Calculated properties

Sn$_{3}$Co$_{2}$Mn [Cmmm]
functional: r²SCAN
theoretical band gap: 0.00 eV

Sn$_{2}$AlBa$_{2}$F$_{11}$ [P3$_{2}$]
functional: r²SCAN
energy above the hull (EAH): 57 meV atom⁻¹
crystal binding energy relative to isolated atoms: 4.92 eV/atom
mass density: 4.59 g/cm³
formation enthalpy with spin-orbit coupling: -3.424 eV/atom

D03 Fe$_{3}$Si
functional: r²SCAN
elastic shear modulus: 49.5 GPa
modulus of elasticity in tension: 136 GPa
Poisson's ratio: 0.37
mass density: 7.31 g/cm³
bulk modulus −V(∂P/∂V): 175 GPa
Ranganathan–Ostoja-Starzewski anisotropy index: 17
lab value: shear modulus = 88 GPa (experimental value quoted from Rausch and Kayser), Young's modulus = 203.07 GPa, density = 7.191 g/cm³ (single crystal, 293 K)

Sn$_{3}$GaMg$_{4}$ [P4/mmm], point defect V$_{\mathrm{Sn}}$[0] (site 1 of 2), 32 atoms/cell
functional: HSE06
remark: doubtful
density of electronic states g(E) within roughly 0.4 eV on either side of the Fermi level: 0.376 states/eV per atom